Calculated properties

Pd6Sn2Se [P-62m, #189], 119Sn Mössbauer spectroscopy by r2SCAN => isomer shift against CaSnO3 or SnO2 (Sn) 1.65 mm/s, quadrupole splitting (Sn) -1.40 mm/s, field gradient Vzz (Sn) 16.8 ×10²¹ V/m², field gradient's asymmetry (Sn) 0.00
CaMg11Zn [C2/m] by r2SCAN => elastic constant (C44) 34.0 GPa, elastic constant (C55) 24.1 GPa, elastic constant (C66) 23.4 GPa, elastic constant (C15) 0.0 GPa, elastic constant (C25) -3.6 GPa, elastic constant (C35) 0.4 GPa
Rb8Ba6Lu6SnTe7O42 [R-3, #148] by r2SCAN => density 7.11 g/cm³, energy above competing phases 14 meV/atom, cohesive energy 4.97 eV/atom
Ba3SrCa4Sn2Si2 [Pm, #6], superlattice with a 1 + 1 repeat by PBEsol => formation energy -0.57 eV per atom
Pt3B [P6322, #182] by r2SCAN => elastic constant (C11) 286 GPa, elastic constant (C12) 240 GPa, elastic constant (C13) 229 GPa, elastic constant (C33) 273 GPa, elastic constant (C44) 54.9 GPa
Ni2CuZn [C2/m], on the lattice of Ir2CuZn by r2SCAN => lowest optical phonon at the zone centre (negative if imaginary) 104.5 cm⁻¹
V5Sb4 [I4/m] by r2SCAN => magnetisation 0.36 T, spin polarisation at Fermi level 17 %
Fd-3m LuIr2(110) on F-43m CdS(110) by r2SCAN+rVV10 => shortest distance across 2.27 Å, interface dipole -0.0708 eV
Ca3CuGa3Sn2 [P-62m, #189] by r2SCAN => permittivity at 633 nm (ε1) -11, permittivity at 633 nm (ε2) 31
MgAg3Zn8 [P3m1, #156] by r2SCAN => resistivity times mean free path along worst axis 19.4 ×10⁻¹⁶ Ω m²
Cu2PtO4 [C2/m, #12] by r2SCAN+U => density 8.12 g/cm³, energy above competing phases 108 meV/atom
Hf4Ni2SbP [Pm, #6] by r2SCAN => resistivity times mean free path along worst axis 50.1 ×10⁻¹⁶ Ω m²
langasite-type CTAS by r2SCAN => cohesive energy with spin-orbit coupling 6.50 eV/atom
Ba2SiO2S2 (010) surface [P21/m, #11], 12.1-Å-thick slab by MS-PBEl (remark: doubtful: it includes the strain energy of another functional's geometry) => surface energy 0.38 J/m²
Hf3NbSe8 [P-6m2] by HSE06+D3(BJ) => density of states within about 0.4 eV of the Fermi level 0.207 states/eV per atom
RbY5Po8 [C2/m] by r2SCAN+rVV10 => field gradient Vzz (Rb) 2.23 ×10²¹ V/m², field gradient's asymmetry (Rb) 0.84, quadrupole coupling size (Rb) 7.20 MHz, highest NQR line (Rb) 4.01 MHz
film of Zn3P2 (101) on La2O2Te (101) by r2SCAN+rVV10 => work of separation 0.981 J/m², shortest distance across 2.02 Å, interface dipole 2.48 eV
KTlPb2Cl6 [R3, #146] by LDA (remark: doubtful: it relaxed to a cell whose proportions differ from the given one's by over 8%) => formation energy -1.53 eV per atom
LaTaO4 [Pbca] by r2SCAN (remark: has imaginary modes) => electronic permittivity 4.68, refractive index 2.16, birefringence 0.074, reflectance below the gap 0.135, electronic polarisability 10.9 Å³ per formula unit, highest polar longitudinal frequency 914 cm-1 [observed: LaTaO4 (monoclinic P21/c): electronic permittivity 4.63 (ceramic, 300 K, infrared reflectivity fit)]
Ca3Pt2In [Immm, #71] by r2SCAN => width of hyperbolic range 0.00 eV, mean interband ε2 from 800 to 2500 nm 22
trigonal potassium hexafluorogermanate by r2SCAN => rms displacement at 298 K (K, c) 0.153 Å, rms displacement at 298 K (K, perpendicular to c) 0.128 Å, rms displacement at 298 K (Ge, c) 0.116 Å, rms displacement at 298 K (Ge, perpendicular to c) 0.096 Å, rms displacement at 298 K (F, c) 0.149 Å, rms displacement at 298 K (F, perpendicular to c) 0.133 Å
Ac6CdGe2S14 [P3, #143] by r2SCAN+rVV10 => volume 25.6 Å³ per atom
HfCoRhAl [F-43m, #216] by r2SCAN => interband ε2 (0.5 eV) 34, interband ε2 (0.75 eV) 21, interband ε2 (1 eV) 18, interband ε2 (1.25 eV) 13, interband ε2 (1.5 eV) 13, interband ε2 (2 eV) 15
zinc gallium selenide [P-42m, #111], Si on the Ga site, at the allowed chemical potentials that minimize its formation energy by r2SCAN with HSE06 band edges => formation energy with Fermi level in mid gap 0.30 eV
pentaniobium trisilicide [I4/mcm, #140] by r2SCAN => volume 16.1 Å³ per atom [observed: volume 16.03 Å³/atom (diffraction)]
Al2GaP2As [Imm2, #44] by WC => formation energy -0.50 eV per atom
Ba5SnTe6 [C2/m, #12] by r2SCAN+rVV10 with HSE06 band edges => p type limit above valence band 0.33 eV, n type limit below conduction band 0.69 eV
Fe2CoSn3 [Cmmm, #65], Ga on the Co site, 1 out of 6 by PBEsol => substitution energy 0.88 eV
zinc-blende CdS [F-43m] by r2SCAN => mean Bader charge (Cd) 0.94 e, mean Bader charge (S) -0.94 e
CoNi2 [C2/m, #12] by r2SCAN => nearest neighbours (Ni–Ni) 2.44 Å, nearest neighbours (Co–Co) 2.45 Å, nearest neighbours (Co–Ni) 2.45 Å
Ca2PN3 (010) surface [Cmce, #64], outermost layer Ca, subsurface N, from the bulk band edges by HSE06 => surface ionization energy 2.82 eV
Hf2IrSi2 [P4/mbm, #127] by r2SCAN => bulk modulus 198 GPa